Calculated properties

zinc tin antimonide (101) on a zinc fluoride (100) substrate by r2SCAN+rVV10 with HSE06 band edges -> band offset VBM(ZnSnSb2) − VBM(ZnF2) 5.53 eV, band offset CBM(ZnSnSb2) − CBM(ZnF2) -0.257 eV
SiTa2V3 in P6_3/mmc by r²SCAN -> average Bader volume of Ta 16.9 Å^3, average Bader volume of V 12.1 Å^3, average Bader volume of Si 17.3 Å^3
Ba2BiPZn in P2_1/m by r2SCAN+rVV10 -> root-mean-square displacement of barium atoms along a at 298 K 0.133 Å, rms displacement of Ba along the b axis at 298 K 0.107 Å, rms thermal displacement of Ba atoms parallel to c at 298 K 0.113 Å, root-mean-square displacement of zinc atoms along a at 298 K 0.115 Å, rms displacement of Zn along the b axis at 298 K 0.123 Å, rms thermal displacement of Zn atoms parallel to c at 298 K 0.130 Å
Rb3NiF7 in P4/mbm by r2SCAN+U -> distance to the convex hull 4 meV per atom, density 4.05 g/cm³
CrMgO4V in Imma by r2SCAN+U -> m_e* along b 5.2 mₑ, electron effective mass along the c axis 5.5 mₑ, electron effective mass along the a axis 6.1 mₑ
Ir2LiZr in P4/mmm by MACE-MPA-0 (machine-learned potential) -> C44 83.23 GPa, isotropic Poisson ratio (VRH) 0.300, polycrystalline longitudinal sound velocity 4.570 km/s, transverse sound velocity v_t of the polycrystalline aggregate 2.441 km/s, Debye temperature (elastic) 326.4 K
Mn2RuV3 in P4/mmm, (100) surface, a half-occupied layer of V termination above Mn2Ru by r²SCAN -> shift of the outer V atoms toward the vacuum, relative to the slab midplane -0.08 Å
In2PbTe4 in P4/nbm by r2SCAN+rVV10 -> density 6.55 g/cm³, cohesive energy 3.05 eV/atom
Br6KPuSr in P-31c by r2SCAN+rVV10 -> volume 37.8 Å³ per atom
Mg2Pd3Zr2 in R3m by r²SCAN -> incompressibility 110 GPa
FeScSi2Zr in C2/m by r²SCAN -> plasma frequency ω_p 1.81 eV, root-mean-square Fermi velocity 2.08 ×10⁵ m/s, product of electrical resistivity ρ and carrier mean free path λ 33.7 ×10⁻¹⁶ Ω m², ω_p,min 1.61 eV, largest principal value of ω_p 1.93 eV, ρλ along the most favorable axis 29.4 ×10⁻¹⁶ Ω m²
AlMnPd2 in P4/mmm by LDA (remark: not the ground state) -> electronic DOS in a window of about ±0.2 eV centered on the Fermi energy 0.499 states/eV per atom, mean carrier speed at the Fermi energy 3.424 10⁵ m/s, spin polarisation near the Fermi level -65.21 %, maximum site-projected spin moment 3.653 Bohr magnetons [experiment: AlMnPd2 (cubic, Pm-3m): ordered moment 4.4 μB (for Mn, 4.2 K)]
Cu2HfRh in I4/mmm by r²SCAN -> PDOS(E_F) of hafnium 5d orbitals per eV per atom of Hf 0.39, PDOS(E_F) of rhodium 4d orbitals per eV per atom of Rh 0.19, PDOS(E_F) of copper 3d orbitals per eV per atom of Cu 0.086
RbScVCl6 in P-31c by HSE06 -> calculated energy band gap 3.33 eV
Ag8LaSn4 in I4/mcm by r²SCAN -> volume 21.6 Å³ per atom
HgZn2CdSSe3 in Cm by Stillinger-Weber (force field) -> min. optical phonon freq. at Γ (imag. as negative) 61.00 cm^-1
AsLa2O2SbZn2 in P4mm by r²SCAN -> shear modulus 36.3 GPa, elastic modulus 92.9 GPa, Poisson's ratio 0.28, density 6.54 g/cm³, inverse volume compressibility 68.3 GPa, universal anisotropic index 0.65
Al2As2InSb in I-4m2 by HSE06 -> a-axis lattice constant 4.229 Å, lattice parameter c 17.97 Å, density 4.551 g/cm³, ⟨d_NN⟩ 2.547 Å, shortest nearest-neighbor distance 2.501 Å
SrCu2GeS4 in P3221 by r2SCAN with spin–orbit coupling -> Seebeck coefficient S_a of the undoped material at 900 K -314 μV K⁻¹, Seebeck coefficient S_c of the undoped material at 900 K -740 μV K⁻¹
HfPdSi in C2/m by r²SCAN -> closest interatomic contact involving palladium 2.438 Å
YCoB4 in Pbam by r2SCAN, quasi-harmonic to first order -> mean linear thermal expansion coefficient at 300 K from r2SCAN 6.7 ppm/°C, average linear thermal expansion coefficient from 300 to 1000 K calculated with r2SCAN 8.4 ppm/°C, r2SCAN Grüneisen parameter γ at 300 K 1.32, isochoric temperature derivative of pressure at 300 K from r2SCAN 3.81 MPa/K
Y2LaSi6 in P6/mmm by GGA-PBEsol -> min. optical phonon freq. at Γ (imag. as negative) 101.6 cm^-1, ρ_ph(300 K) in the ab plane 25.99 uOhm cm, phonon resistivity ρ_ph parallel to c at T = 300 K 39.77 uOhm cm, λ_e-ph 0.910, electron mean free path (EMFP) at 300 K 3.561 nm
inverse perovskite InLa3N by r2SCAN+rVV10 -> absorption cross section per particle volume (C_abs/V) for a small sphere immersed in water, 400 to 700 nm 24 μm²/μm³, absorption cross section per particle volume (C_abs/V) for a small sphere immersed in water, 700 to 1350 nm 3.9 μm²/μm³
Cd2GeP4Si in I-4 by WC -> calculated energy band gap 1.24 eV
Ba6MoO12W in R-3 by GW (G₀W₀@HSE06) -> calculated energy band gap 4.57 eV
a-Fe0.7Nb0.08P0.22 by r²SCAN (remark: a learned potential made the glass) -> density 7.193 g/cm³, average coordination number Z 12.147, average bond distance 2.598 Å, formation energy per atom (E_form) -0.176 eV/atom
C10H10AuCl5N2 in Ibam by r2SCAN+rVV10 -> hole mass parallel to the c-axis 1.3 mₑ
weberite F7FeNa2Ni by r2SCAN+U -> m(Ni) -1.73 Bohr magnetons, m(Fe) 4.08 Bohr magnetons [experiment: ordered moment 2.2 μB (weberite, for Ni), ordered moment 5 μB (weberite, for Fe)]
EuO4PRb in Pnma by r²SCAN -> volume 14.7 Å³ per atom [experiment: volume 14.75 Å³/atom (diffraction)]
Ge3SbSe6 in P2_1/m by r2SCAN+rVV10 -> product of resistivity and electron mean free path along the least favourable axis 943 ×10⁻¹⁶ Ω m²
Cr2O11P3 in C2/c by r2SCAN+U -> E_VBM − E_VBM(opposite spin) 0.79 eV, onset of opposite-spin states above the bottom of the conduction band 3.28 eV
Cu2PdTe6 in P-31m by r2SCAN+rVV10 -> size of the Pd NMR quadrupolar coupling C_Q 25.2 MHz, Pd NQR frequency ν_NQR (highest line) 7.56 MHz, zz component of the Te electric-field-gradient tensor in its principal axis system 14.1 ×10²¹ V/m², asymmetry parameter η of the Te EFG tensor 0.41